Calculated properties

When cubic rubidium tantalum telluride Rb3TaTe4 [I-43m, #217] is calculated with SevenNet-0 (machine-learned potential), the volume is 42.1 Å³/atom.

We ran r²SCAN+U on triclinic copper molybdenum oxide CuMo2O6 [P-1, #2] and found that its volume is 14.3 Å³/atom.

When monoclinic MoAs2 (molybdenum diarsenide) [C2/m, #12] (spin-restricted) is calculated with r²SCAN+rVV10, the volume is 16.8 Å³/atom. When MoAs2 (C2) is measured, the volume is 16.77 Å³/atom (diffraction).

We ran r²SCAN on BeGeAs2 [I-42d] and found that its volume is 19.8 Å³/atom.

We ran CAM-B3LYP on rhombohedral CdGaSbS [R3m, #160] and found that its volume is 27.1 Å³/atom.

We ran r²SCAN+rVV10 on tetragonal strontium telluride SrTe3 [P-421m, #113] and found that its volume is 32.8 Å³/atom.

We ran r²SCAN on Ca2Au3In4Si2 [Cmmm] and found that its volume is 22.8 Å³/atom.

We ran r²SCAN+rVV10 on Li2ZrCl6 [P-31c] and found that its volume is 22.3 Å³/atom.

We ran GGA-PBEsol on La2Ir2Ni [Immm] and found that its volume is 20.3 Å³/atom.

We ran optB86b-vdW on orthorhombic Zr-Sn compound ZrSn2 [Fddd, #70] and found that its volume is 22.6 Å³/atom.

When hexagonal BaGa2O4 (barium gallate) [P63, #173] is calculated with r²SCAN, the volume is 15.7 Å³/atom.

When monoclinic CsAuSiSe3 [C2/m, #12] is calculated with r²SCAN+rVV10, the volume is 31.3 Å³/atom.